At the DFT-r2SCAN level, MnIrCoAl [P4/nmm, No. 129] shows a V/N of 12.9 Å3/atom.
Experiment gives Ca2CoWO6 (P21/c) a volume of 11.67 Å³/atom (diffraction). At the WC level, Ca2CoWO6 [Fm-3m] shows a V/N of 11.7 Å3/atom.
At the DFT-r2SCAN level, Ba<sub>2</sub>Ag<sub>3</sub>Ge [Pmm2, No. 25] shows a germanium electric field gradient (V<sub>zz</sub>) of 3.63 ×10²¹ V/m², a quadrupole asymmetry parameter for germanium of 0.21, a magnitude of C<sub>Q</sub>(Ge) of 17.2 MHz and a highest nuclear quadrupole resonance frequency of germanium of 2.86 MHz.
According to DFT-r2SCAN, Ca<sub>5</sub>RhAu<sub>4</sub> [P4/mmm, No. 123] has a G-modulus of 24.7 GPa, an elastic modulus of 64.9 GPa, a ν of 0.32, a density of 8.00 g cm⁻³, a bulk modulus B of 58.9 GPa and a universal elastic anisotropy index of 0.12.
At the r2SCAN+rVV10 level, the PoTe(111) surface [P2, No. 3] (remark: may be polar) shows a surface energy per unit area of 0.42 J/m2.
At the r2SCAN+rVV10 level, Tl<sub>2</sub>GeAs<sub>2</sub>Te<sub>6</sub> [P-3, No. 147] shows a worst-axis ρ<sub>0λ</sub> of 720 ×10⁻¹⁶ Ω m².
At the DFT-r2SCAN level, the (011) surface of YAg2CuF8 [P-1] (ending in half a plane of Cu over F) shows a Cu surface-atom displacement along the outward normal, referenced to the slab center of -0.61 Å.
According to r2SCAN+U, PaVO<sub>5</sub> [C2/c, No. 15] has a G-modulus of 24 GPa and an elastic modulus of 58 GPa.
According to r2SCAN + spin-orbit coupling, holes in Na<sub>2</sub>AgAs [Cmcm, No. 63] (remark: The undoped crystal's own electrons and holes change the coefficient by 10 μV/K or more up to 10¹⁸ per cm³ at 900 K, and the second set's often at heavier doping and lower temperature too. Those values hang on the gap, and on giving electrons and holes the same relaxation time. r2SCAN usually makes a gap too narrow. HSE06 gives these bands a gap of 1.22 eV) has a max. power factor/τ (T = 300 K) of 16 ×10¹⁰ W/(m K² s), a max. power factor/τ (T = 600 K) of 34 ×10¹⁰ W/(m K² s) and a max. power factor/τ (T = 900 K) of 55 ×10¹⁰ W/(m K² s).
According to DFT-r2SCAN, TbRu2CP [Cmcm, #63] (remark: metallic, and in good metals electrons carry most of the heat) has an electronic thermal conductivity κ<sub>e</sub> at 300 K estimated using the Wiedemann-Franz law of 24 W/(m K), a B/G of 2.34, a compressional wave velocity of 5.92 km s⁻¹, a transverse sound velocity of 3.09 km s⁻¹, a mean acoustic wave velocity of 3.45 km s⁻¹, a T<sub>Debye</sub> of 421 K and a minimum lattice thermal conductivity of 1.1 W/(m K).
According to r2SCAN+rVV10, Cd<sub>2</sub>ZnAsI<sub>3</sub> [Pm, No. 6] has an electron DOS effective mass of 0.17 m_e, an effective density of states for electrons at T = 300 K of 1.8e+18 cm^-3, an energy separation to the next conduction band of 0.77 eV, a hole effective mass m<sub>p</sub>* of 0.41 m_e, a hole density-of-states effective mass of 0.85 m_e and a N<sub>v</sub> at 300 K of 2e+19 cm^-3.
According to r2SCAN and r2SCAN+rVV10, SbOF<sub>3</sub> [P-1, No. 2] has a static dielectric constant κ of 5.5.
According to r2SCAN+rVV10, EuPSe3 [P21/c] has an energy above hull (E<sub>hull</sub>) of 0.0 meV atom⁻¹, a cohesive energy per atom of 3.92 eV per atom and a density of 5.41 g cm⁻³.
At the DFT-HSE06 level, interstitial W (W<sub>i</sub>) in Mg<sub>3</sub>WN<sub>4</sub> [Pmn2<sub>1</sub>, No. 31] shows a charge-state transition level (+1/+2) referenced to the VBM of 2.72 eV, a charge-state transition level (+1/+2) under the CBM of 2.11 eV, a charge-state transition level (0/+1) referenced to the VBM of 3.38 eV, a charge-state transition level (0/+1) under the CBM of 1.44 eV, a charge-state transition level (-1/0) referenced to the VBM of 3.50 eV and a charge-state transition level (-1/0) under the CBM of 1.33 eV.
At the r2SCAN+rVV10 level, Yb<sub>2</sub>GeSe<sub>4</sub> [P2<sub>1</sub>/m, No. 11] shows a DOS at the Fermi level of 0.76 per eV per atom.
At the DFT-r2SCAN level, the Pd<sub>4</sub>ZnIn<sub>3</sub>(110) surface [P4/mmm, No. 123] (remark: on (110), with the saddle 0.04 eV below the gas) shows a r2SCAN H<sub>2</sub>S(g) dissociative chemisorption barrier of 0.00 eV.
At the DFT-r2SCAN level, Y<sub>5</sub>Mg<sub>4</sub>Ru<sub>4</sub> [I4/m, No. 87] shows a reflectance (λ = 450 nm) of 58 %, a reflectance (λ = 550 nm) of 58 %, a reflectance (λ = 633 nm) of 61 % and a reflectance (λ = 650 nm) of 62 %.
At the r2SCAN+rVV10 level, Y<sub>8</sub>SnBi<sub>3</sub>Te<sub>4</sub> [R-3m, No. 166] shows a band center ε_5p − E<sub>F</sub> of occupied Te states of -4.43 eV.
According to PBEsol with the coupling to phonons, TbCd<sub>3</sub> [P6<sub>3</sub>/mmc, No. 194] has a Sommerfeld coefficient of 6.74 mJ/(mol K²).
According to DFT-r2SCAN, SrRuOsP2 [I-4m2] has an Os–P nearest-neighbor distance of 2.32 Å, a Ru–P nearest-neighbor distance of 2.32 Å and a Sr–P nearest-neighbor distance of 3.33 Å.
At the DFT-PBEsol level, TiMo<sub>2</sub>N [P4/nmm, No. 129] shows a heat of formation of -0.87 eV per atom.
According to DFT-HSE06, the (100) surface of LaRhNiAl2 [P4/nmm] (6.4 Å film) has a calculated band gap of 0.00 eV.
At the DFT-r2SCAN level, VPt<sub>9</sub>In<sub>2</sub> [P4/mmm, No. 123] shows a stiffness coefficient c<sub>11</sub> of 314 GPa, a stiffness coefficient c<sub>12</sub> of 191 GPa, a stiffness coefficient c<sub>13</sub> of 188 GPa, a stiffness coefficient c<sub>33</sub> of 306 GPa, a stiffness coefficient c<sub>44</sub> of 90.5 GPa and a stiffness coefficient c<sub>66</sub> of 99.3 GPa.
According to DFT-r2SCAN, Y3Rh2Al9 [Immm] has an Im ε<sub>inter</sub> at ħω = 3 eV of 15 and an Im ε<sub>inter</sub> at ħω = 5 eV of 9.4.
According to DFT-r2SCAN, Hf2Cr3Si [P63/mmc] has a G-modulus of 87 GPa and an elastic modulus of 213 GPa.
According to DFT-r2SCAN, Ti<sub>6</sub>PtSb [Pm-3, No. 200] has a heat of formation of -0.56 eV per atom.
At the r2SCAN+rVV10 level, a bilayer with In2Se3-tet on top of GaGeTe shows an E<sub>bind</sub> of 12.18 meV/Å^2, an interlayer distance of 3.665 Å and an interlayer dipole step of 0.10 eV.
According to DFT-HSE06, LiScPb [F-43m, No. 216] has a calculated band gap of 1.06 eV.
At the PET-OMat-S (machine-learned potential) level, Ca<sub>4</sub>Fe [Pm-3m, No. 221] (lattice fixed to that of Ca<sub>4</sub>Pt) shows a lowest ω<sub>opt</sub>(Γ) (< 0 if imaginary) of 75.08 cm-1.
At the DFT-r2SCAN level, Tl<sub>3</sub>F<sub>4</sub> [R-3m, No. 166] shows an average electron effective mass of 2.10 m_e.
At the DFT-r2SCAN level, a-Co<sub>42</sub>Fe<sub>27</sub>Ni<sub>13</sub>Ta<sub>18</sub> (remark: a learned potential made the glass; this method failed its lab check) shows a vibrational thermal conductivity at 300 K of 0.66 W/(m K).
According to DFT-r2SCAN, W<sub>2</sub>Ru<sub>5</sub>GaB<sub>2</sub> [P4/mbm, No. 127] has a reflectance (λ = 450 nm) of 52 %, a reflectance (λ = 550 nm) of 53 %, a reflectance (λ = 633 nm) of 56 % and a reflectance (λ = 650 nm) of 57 %.